Calculated properties

Cmc21 Mg2PN3(100) on Cmc21 Zn2PN3(100) | r²SCAN+rVV10 with HSE06 band edges | Ev(film) - Ev(substrate): -0.215 eV | Ec(film) - Ec(substrate): 0.723 eV
Mg4In7Ga (P-1) | DFT-r2SCAN | Re εr at 633 nm wavelength: -42 | absorptive part ε2 of the complex permittivity for 633 nm light: 20
K4CuZn3F12 (Im-3m, no. 229) | DFT-HSE06 | largest magnitude of the magnetisation integrated over one Cu-centred atomic sphere: 0.84 μB
Ba5Mg4In (P4/mmm, no. 123) | DFT-r2SCAN | B0: 18 GPa
Sc5Si3 (P63/mcm) | DFT-r2SCAN | largest phonon frequency in the Brillouin zone: 348 1/cm | average phonon frequency ⟨ω⟩: 221 1/cm | Debye temp. (from avg. phonon frequency): 423 K | width of the largest phonon bandgap: 0 1/cm | phonon zero-point energy EZP: 41.0 meV per atom | cv at 298 K: 0.583 J g⁻¹ K⁻¹
HfSn3S5Se3 (Pm, no. 6), 2D form, 1 layer | HSE06+D3 | energy of cleavage: 0.2 J/m²
Cr6AlP (Pm-3, no. 200), chlorine atom occupying a phosphorus lattice site, 1 in 4 | r²SCAN+SOC | density of states within about 0.4 eV of the Fermi energy: 0.737 states/eV per atom
NaNbO2 (P63/mmc), at 600 K | DFT-r2SCAN | v_median of heat carriers along the axis of smallest κ: 3.0 km/s | median lifetime of heat-carrying phonons along the direction of lowest thermal conductivity: 8.2 ps
CdIn2SiAs4 (I-42m, no. 121) | r²SCAN+rVV10 | phonon free energy Fph(50 K): 31 meV per atom | phonon free energy Fph(100 K): 26 meV per atom | phonon free energy Fph(200 K): 5 meV per atom | phonon free energy Fph(298 K): -28 meV per atom | phonon free energy Fph(600 K): -168 meV per atom | phonon free energy Fph(1000 K): -414 meV per atom
rhodium trifluoride (R-3c, no. 167), n-type carriers | r²SCAN + SOC (remark: The undoped crystal's own electrons and holes change the coefficient by 10 μV/K or more up to 10¹⁸ per cm³ at 900 K, and the second set's often at heavier doping and lower temperature too. Those values hang on the gap, and on giving electrons and holes the same relaxation time. r2SCAN usually makes a gap too narrow. HSE06 gives these bands a gap of 3.12 eV) | Seebeck coefficient S at T = 300 K and doping concentration 1e+18 cm⁻³: -784 μV K⁻¹ | Seebeck coefficient S at T = 300 K and doping concentration 1e+19 cm⁻³: -585 μV K⁻¹ | Seebeck coefficient S at T = 300 K and doping concentration 1e+20 cm⁻³: -388 μV K⁻¹ | Seebeck coefficient S at T = 300 K and doping concentration 1e+21 cm⁻³: -199 μV K⁻¹
SrCrF6 (R-3, no. 148) | r²SCAN+U | opposite-spin valence band edge below the VBM: 1.60 eV | E_CBM(opposite spin) − E_CBM: 1.53 eV
Mg2TaN3 (Cmc21, no. 36) | DFT-HSE06 | calculated Eg (direct): 4.33 eV | calculated fundamental gap including spin–orbit effects: 4.14 eV
Hf3Fe8Sn (R3m, no. 160) | DFT-r2SCAN | Fermi-level DOS projected onto Hf 5d orbitals (per eV per Hf atom): 0.29 | Fermi-level DOS projected onto Fe 3d orbitals (per eV per Fe atom): 0.31 | Fermi-level DOS projected onto Sn 5s orbitals (per eV per Sn atom): 0.023 | Fermi-level DOS projected onto Sn 5p orbitals (per eV per Sn atom): 0.27
Y2Ni3CuP4 (P-4m2, no. 115) | DFT-r2SCAN | enthalpy of formation: -1.0 eV atom⁻¹
Rb2Sn2O3 (R-3m, no. 166) | DFT-r2SCAN | electron effective mass mn* (density of states): 0.79 m0 | effective density of states at the conduction band edge at 300 K: 1.8e+19 cm^-3 | splitting between the lowest and second-lowest conduction bands: 0.00 eV | hole effective mass mp*: 0.28 m0 | mh* (DOS): 0.26 m0 | NV (300 K): 3.4e+18 cm^-3
CaY2Ir9 (R-3m) | DFT-r2SCAN | bare plasma frequency ωpl: 3.12 eV | √⟨v_F²⟩: 2.78 ×10⁵ m/s | ρλ: 15.3 ×10⁻¹⁶ Ω m² | lowest plasma frequency ωp: 3.03 eV | maximum plasma frequency: 3.17 eV | ρλ along the most favorable axis: 15.0 ×10⁻¹⁶ Ω m²
CoAl2 (I4/mmm, no. 139) | DFT (LDA) | lowest q = 0 optical phonon frequency ν_opt (minus sign if imaginary): 236.9 1/cm
chalcopyrite copper gallium telluride, (110) face, outermost layer CuGaTe2, subsurface CuGaTe2 | r²SCAN+rVV10 | perpendicular relaxation of the outermost copper atoms away from the slab's central plane: -0.59 Å | perpendicular relaxation of the outermost gallium atoms away from the slab's central plane: -0.58 Å
Sn3O4 (P21/c) | DFT-HSE06 | calculated Eg (direct): 2.76 eV | calculated fundamental gap including spin–orbit effects: 2.48 eV | calculated lowest direct energy gap with spin–orbit effects: 2.75 eV [expt.: Sn3O4 (P21/c): band gap 2.61 eV (nanostructure, diffuse reflectance)]
digallium tritelluride (Cc, no. 9) | r²SCAN+rVV10 | cv at 298 K: 0.230 J g⁻¹ K⁻¹
ZrSnPtSe6 (Cm, no. 8) | r²SCAN+D3(BJ) | lowest q = 0 optical phonon frequency ν_opt (minus sign if imaginary): 52.40 1/cm
CdF2(111) deposited on trigonal La2O3(0001) | r²SCAN+rVV10 | separation work: 1.67 J/m² | shortest interatomic distance across the interface: 2.34 Å | interface dipole potential: 1.30 eV
NaRa2ReO6 (Fm-3m) | DFT-r2SCAN | calculated Eg (direct): 2.43 eV | calculated fundamental gap including spin–orbit effects: 2.38 eV
sodium arsenide (P63/mmc, no. 194), positive charge carriers (holes) | r²SCAN + SOC (remark: The undoped crystal's own electrons and holes change the coefficient by 10 μV/K or more up to 10¹⁸ per cm³ at 600 K and up to 10¹⁹ at 900 K, and the second set's often at heavier doping and lower temperature too. Those values, of which some even have their sign reversed, hang on the gap, and on giving electrons and holes the same relaxation time. r2SCAN usually makes a gap too narrow. HSE06 gives these bands a gap of 0.66 eV) | Seebeck coefficient S at T = 900 K and doping concentration 1e+18 cm⁻³: -236 μV K⁻¹ | Seebeck coefficient S at T = 900 K and doping concentration 1e+19 cm⁻³: 422 μV K⁻¹ | Seebeck coefficient S at T = 900 K and doping concentration 1e+20 cm⁻³: 390 μV K⁻¹ | Seebeck coefficient S at T = 900 K and doping concentration 1e+21 cm⁻³: 208 μV K⁻¹